Measurements on MgCO3 (R-3c) find a volume of 9.29 Å³/atom (diffraction). Calculations on magnesite (MgCO3) (space group R-3c) with PET-MAD-S 1.6 (machine-learned potential) yield a cell volume per atom of 9.3 A^3/atom.
With PBE, for the best-conducting or the mean polarisation, we obtain for hexagonal intermetallic LuPdZn (space group P6̄2m) (wavelength: 633, thickness: 10) a lowest plasmon excitation energy (polarization-averaged or polarized along the best-conducting direction) of 12.47 eV.
With r2SCAN, we obtain for trigonal Ba1 Ge2 K2 O12 Te2 (space group P3̄) (element: K) a K EFG Vzz of -6.12 10²¹ V/m², a K quadrupolar asymmetry parameter ηQ of 0.00, a CQ(³⁹K) of 8.92 MHz and a ³⁹K quadrupole resonance frequency ν_NQR of 4.46 MHz.
Calculations on trigonal Ge2 N2 Sr1 (space group P3̄m1) with a learned potential, on a structure that the potential relaxed and DFT didn't yield a volume after relaxation with a machine-learning interatomic potential instead of DFT of 16.08 A^3/atom, a formation energy from a machine-learning potential on its own relaxed structure without DFT relaxation of -0.110 eV per atom and a ΔE_MLIP vs. competing phases (MLIP-relaxed, not DFT-relaxed) of 465 meV/atom.